Calculated properties

Calculations on ScS (scandium sulfide) (P6₃/mmc) with r²SCAN yield an unscreened plasma frequency of 2.8 eV, a root-mean-square Fermi velocity of 0.37 ×10⁶ m/s, a N_↑(EF) + N_↓(EF) of 0.39 per eV per atom, a λe-ph of 0.30, a transport electron-phonon coupling constant of 0.34 and a λtr-weighted median phonon energy of 22 meV. As measured, ScS (rocksalt, Fm-3m) has an electron–phonon coupling constant of 0.61 (ceramic, by McMillan's formula, specific heat with McMillan formula). With r²SCAN, we obtain for Ge1 N2 Ti3 (P6₃/mmc) an unscreened plasma frequency of 3.6 eV, a root-mean-square Fermi velocity of 0.37 ×10⁶ m/s, a N_↑(EF) + N_↓(EF) of 0.42 per eV per atom, a λe-ph of 0.53, a transport electron-phonon coupling constant of 0.57 and a λtr-weighted median phonon energy of 31 meV. Calculations on BaPt₃Cu₂ intermetallic (P6/mmm) with r²SCAN yield an a-axis plasma energy of 3.6 eV and a plasma energy along the c axis of 3.5 eV. With r²SCAN, we obtain for YbAg₂Si₂ (ytterbium silver silicide) (I4/mmm) an unscreened plasma frequency of 4.6 eV, a root-mean-square Fermi velocity of 0.61 ×10⁶ m/s, a N_↑(EF) + N_↓(EF) of 0.39 per eV per atom, a λe-ph of 0.15, a transport electron-phonon coupling constant of 0.16 and a λtr-weighted median phonon energy of 14 meV. Calculations on SrMgIr₂Si (strontium magnesium iridium silicide) (P4/nmm) with r²SCAN yield an unscreened plasma frequency of 3.5 eV, a root-mean-square Fermi velocity of 0.63 ×10⁶ m/s, a ħω_ln of 17 meV, a λ-weighted rms phonon frequency √⟨ω²⟩ of 25 meV, a product λ⟨ω²⟩ of electron-phonon coupling strength and mean-square phonon energy of 91 meV² and a phonon energy at 50% of the integrated e-ph coupling strength λ of 15 meV. With r²SCAN, we obtain for Sr2MgAu4Al3 (P-4m2) an unscreened plasma frequency of 4.7 eV, a root-mean-square Fermi velocity of 0.60 ×10⁶ m/s, a N_↑(EF) + N_↓(EF) of 0.52 per eV per atom, a λe-ph of 0.61, a transport electron-phonon coupling constant of 0.65 and a λtr-weighted median phonon energy of 7.3 meV. Calculations on ordered YAs₀.₈P₀.₂ (I4/m) with r²SCAN yield an unscreened plasma frequency of 1.7 eV, a root-mean-square Fermi velocity of 0.61 ×10⁶ m/s, a N_↑(EF) + N_↓(EF) of 0.07 per eV per atom, a λe-ph of 0.10, a transport electron-phonon coupling constant of 0.10 and a λtr-weighted median phonon energy of 23 meV. Calculations on zeta′-Au₅Sn with r²SCAN yield an a-axis plasma energy of 6.9 eV and a plasma energy along the c axis of 6.0 eV.